Calculations on Sr2Ga3 (Cmcm) with r2SCAN, harmonic, at constant volume yield a harmonic heat capacity C_V at 298 K (r2SCAN) of 121.0 J/(mol K).
Calculations on Hf3Nb3Ru4Ir2 (P4/mmm) (on the lattice of Hf3Zr3Ru4Ir2) with PBEsol+DMFT yield a Sommerfeld coefficient γ of 45.97 mJ/(mol K²).
With r2SCAN meta-GGA, we obtain for NbBO4 (I41/amd) a V(300 K) of 8.95 Å^3/atom, a mass density at 300 K of 5.18 g cm⁻³, a bulk modulus K_0 in the static approximation of 273 GPa, an inverse compressibility at 0 K of 265 GPa, an inverse compressibility at 300 K of 263 GPa and a heat capacity C_p at 300 K of 90.0 J/(mol K). In experiments on it, the volume is 8.81 Å³/atom (diffraction) and the density is 5.27 g/cm³ (zircon type, X-ray density).
With r2SCAN meta-GGA, we obtain for TiVRu (Cmcm) an energy above the hull (EAH) of 73 meV per atom, a cohesive energy (E_coh) of 5.70 eV per atom, an electronic DOS g(E_F) of 0.41 per eV per atom, a Sommerfeld parameter γ from the bare DOS at E_F of 2.88 mJ/(mol K²) and a D_calc of 7.86 g cm⁻³.